Simulation summary

Sc2MnCuSi4 (Amm2) by r2SCAN => lattice constant a 6.175 Å, lattice constant b 3.924 Å, lattice constant c 9.512 Å, density 4.622 g/cm³, mean distance to the nearest neighbour 2.467 Å, shortest distance from Si to its first shell of neighbours 2.353 Å
tetragonal BaVNiP2 (I-4m2) by PBEsol => lattice constant a 3.860 Å, lattice constant c 12.51 Å, density 5.504 g/cm³, mean distance to the nearest neighbour 2.499 Å, shortest distance from V to its first shell of neighbours 2.294 Å, longest distance from V to its first shell of neighbours 2.294 Å
NbFeSb (F-43m) by r²SCANh => lattice constant a 5.899 Å [observed: a = 5.953 Å (polycrystal, X-ray diffraction)]
α-PbO2, Fe_{Pb}, x_Fe = 6.25% by r2SCAN => lattice constant a 5.013 Å, lattice constant b 5.935 Å, lattice constant c 5.436 Å, mean distance from the doped site to its 6 nearest neighbours 1.888 Å, change in volume per atom -1.682 %
Ba3SiCl2 (Immm) by r2SCAN => lattice constant a 4.802 Å, lattice constant b 6.560 Å, lattice constant c 13.89 Å, density 3.879 g/cm³, mean distance to the nearest neighbour 3.260 Å, shortest distance between two atoms 3.238 Å
trigonal Cs2TeO3 (P3), Sb_{Te}, substituted fraction x = 1/6 by r2SCAN => lattice constant a 6.816 Å, lattice constant c 7.985 Å, mean distance from the doped site to its 3 nearest neighbours 1.899 Å, change in volume per atom 0.476 %
cubic NbO (Pm-3m), Ag_{Nb}, substituted fraction x = 1/12 by r2SCAN => lattice constant a 4.237 Å, mean distance from the doped site to its 4 nearest neighbours 2.255 Å, change in volume per atom 1.390 %
orthorhombic ZrFe12 (Immm) by r2SCAN => lattice constant a 4.757 Å, lattice constant b 8.358 Å, lattice constant c 8.358 Å
NbAgCo3Ni (R3m), +0.75% biaxial strain in the (0001) plane by r2SCAN => lattice constant a 4.736 Å, lattice constant c 11.93 Å, density 9.377 g/cm³, mean distance to the nearest neighbour 2.497 Å, shortest distance from Ni to its first shell of neighbours 2.405 Å, longest distance from Ni to its first shell of neighbours 2.422 Å
orthorhombic C14H8N2Se3 (Pca2_1) by HSE06+D3 => lattice constant a 16.20 Å, lattice constant b 12.69 Å, lattice constant c 6.582 Å, density 2.165 g/cm³, mean distance to the nearest neighbour 1.243 Å, shortest distance from N to its first shell of neighbours 1.322 Å [observed: a = 16.166, b = 12.751, c = 6.638 Å (296 K, diffraction, on the paper's own axes)]
K2MnCl4Br2 (I4/mmm), -1.2% biaxial strain in the (001) plane by HSE06 => lattice constant a 7.017 Å, lattice constant c 10.23 Å, density 2.867 g/cm³, mean distance to the nearest neighbour 2.588 Å, shortest distance from K to its first shell of neighbours 3.510 Å, longest distance from K to its first shell of neighbours 3.569 Å
beta-cristobalite SiO2 (I-42d), +1.6% biaxial strain parallel to (001) by HSE06 => lattice constant a 5.116 Å, lattice constant c 7.284 Å, density 2.094 g/cm³, mean distance to the nearest neighbour 1.609 Å, shortest distance from Si to its first shell of neighbours 1.609 Å, longest distance from Si to its first shell of neighbours 1.609 Å [observed: unstrained SiO2 (hexagonal quartz-like): density = 2.65 g/cm³; unstrained SiO2 (β-cristobalite, I-42d): a = 5.07, c = 7.17 Å]
alpha-MoO3 (Pnma) by B3LYP (remark: it relaxed far from the starting structure) => lattice constant a 16.736 Å, lattice constant b 3.671 Å, lattice constant c 3.940 Å [observed: a = 3.962, b = 13.86, c = 3.697 Å (alpha, orthorhombic layered, powder, Pbnm setting, diffraction, on the paper's own axes)]
Ta2Si (I4/mcm), Pt substituting for Si, 1 in 8 by r2SCAN => lattice constant a 6.215 Å, lattice constant c 5.044 Å, mean distance from the doped site to its 10 nearest neighbours 2.650 Å, change in volume per atom 1.412 %
orthorhombic HMnNiO3 (Cmc2_1) by HSE06 => lattice constant a 2.856 Å, lattice constant b 14.59 Å, lattice constant c 5.285 Å
B20 CoSi (P2_13) by r2SCAN => lattice constant a 4.383 Å [observed: a = 4.447 Å (FeSi type (B20), X-ray diffraction)]